Calculated properties

With Boltzmann equation in PET-OMat, on a structure that the potential relaxed and DFT didn't, we obtain for Y3Cu3O7 (space group P63/m) (temperature: 300) a mean lattice thermal conductivity at 300 K by the Boltzmann equation in a learned potential of 6.43 W/(m K), a lattice thermal conductivity in its best direction at 300 K by the Boltzmann equation in a learned potential of 6.70 W/(m K), a lattice thermal conductivity in its worst direction at 300 K by the Boltzmann equation in a learned potential of 5.89 W/(m K), a ratio of the best direction's lattice thermal conductivity to the worst's at 300 K by the Boltzmann equation in a learned potential of 1.14, a mean lattice thermal conductivity with one isotope of each element at 300 K by the Boltzmann equation in a learned potential of 6.49 W/(m K) and a mean width of the phonons, as a share of their frequency, at 300 K by the Boltzmann equation in a learned potential of 3.53 %.
With Boltzmann equation in PET-OMat, on a structure that the potential relaxed and DFT didn't, we obtain for SrFeSiP3O12 (space group R3c, No. 161) (temperature: 300) a mean lattice thermal conductivity at 300 K by the Boltzmann equation in a learned potential of 1.35 W/(m K) and a mean width of the phonons, as a share of their frequency, at 300 K by the Boltzmann equation in a learned potential of 5.50 %.
Calculations on TiW3O8 (space group P63mc, No. 186) (temperature: 300, grain: 50) with Boltzmann equation in PET-MAD, on a structure that the potential relaxed and DFT didn't yield a mean lattice thermal conductivity at 300 K by the Boltzmann equation in a learned potential of 12.10 W/(m K), a lattice thermal conductivity in its best direction at 300 K by the Boltzmann equation in a learned potential of 13.74 W/(m K), a lattice thermal conductivity in its worst direction at 300 K by the Boltzmann equation in a learned potential of 8.82 W/(m K), a ratio of the best direction's lattice thermal conductivity to the worst's at 300 K by the Boltzmann equation in a learned potential of 1.56, a mean lattice thermal conductivity with one isotope of each element at 300 K by the Boltzmann equation in a learned potential of 12.27 W/(m K) and a mean width of the phonons, as a share of their frequency, at 300 K by the Boltzmann equation in a learned potential of 1.02 %.
With Boltzmann equation in PET-MAD, on a structure that the potential relaxed and DFT didn't, we obtain for Cd2Sn2Sb3P (space group C2, No. 5) (temperature: 300) (remark: without scattering by electrons) a mean lattice thermal conductivity at 300 K by the Boltzmann equation in a learned potential of 5.27 W/(m K), a lattice thermal conductivity in its best direction at 300 K by the Boltzmann equation in a learned potential of 5.63 W/(m K), a lattice thermal conductivity in its worst direction at 300 K by the Boltzmann equation in a learned potential of 4.95 W/(m K), a ratio of the best direction's lattice thermal conductivity to the worst's at 300 K by the Boltzmann equation in a learned potential of 1.14, a mean lattice thermal conductivity with one isotope of each element at 300 K by the Boltzmann equation in a learned potential of 5.33 W/(m K) and a lattice thermal conductivity along a at 300 K by the Boltzmann equation in a learned potential of 5.43 W/(m K).
With Boltzmann equation in PET-MAD, on a structure that the potential relaxed and DFT didn't, we obtain for PbCu2O2 (space group C2/c, No. 15) (temperature: 300) a mean lattice thermal conductivity at 300 K by the Boltzmann equation in a learned potential of 2.91 W/(m K), a lattice thermal conductivity in its best direction at 300 K by the Boltzmann equation in a learned potential of 3.52 W/(m K), a lattice thermal conductivity in its worst direction at 300 K by the Boltzmann equation in a learned potential of 2.42 W/(m K), a ratio of the best direction's lattice thermal conductivity to the worst's at 300 K by the Boltzmann equation in a learned potential of 1.45, a mean lattice thermal conductivity with one isotope of each element at 300 K by the Boltzmann equation in a learned potential of 2.93 W/(m K) and a mean width of the phonons, as a share of their frequency, at 300 K by the Boltzmann equation in a learned potential of 2.10 %.
With Boltzmann equation in PET-MAD, on a structure that the potential relaxed and DFT didn't, we obtain for ZnSnAsP (space group I212121, No. 24) (temperature: 300) a mean lattice thermal conductivity at 300 K by the Boltzmann equation in a learned potential of 21.81 W/(m K), a lattice thermal conductivity in its best direction at 300 K by the Boltzmann equation in a learned potential of 22.66 W/(m K), a lattice thermal conductivity in its worst direction at 300 K by the Boltzmann equation in a learned potential of 20.63 W/(m K), a ratio of the best direction's lattice thermal conductivity to the worst's at 300 K by the Boltzmann equation in a learned potential of 1.10, a mean lattice thermal conductivity with one isotope of each element at 300 K by the Boltzmann equation in a learned potential of 22.62 W/(m K) and a mean width of the phonons, as a share of their frequency, at 300 K by the Boltzmann equation in a learned potential of 0.80 %. When ZnSnAsP (alloy, I-42d) is measured, the thermal conductivity is 2.3 W/(m K) (300 K, flash thermal diffusivity).
Calculations on CuAuO2 (space group P21/c, No. 14) (temperature: 300) with Boltzmann equation in PET-MAD, on a structure that the potential relaxed and DFT didn't yield a mean lattice thermal conductivity at 300 K by the Boltzmann equation in a learned potential of 9.78 W/(m K), a lattice thermal conductivity in its best direction at 300 K by the Boltzmann equation in a learned potential of 12.51 W/(m K), a lattice thermal conductivity in its worst direction at 300 K by the Boltzmann equation in a learned potential of 8.15 W/(m K), a ratio of the best direction's lattice thermal conductivity to the worst's at 300 K by the Boltzmann equation in a learned potential of 1.53, a mean lattice thermal conductivity with one isotope of each element at 300 K by the Boltzmann equation in a learned potential of 9.91 W/(m K) and a mean width of the phonons, as a share of their frequency, at 300 K by the Boltzmann equation in a learned potential of 1.30 %.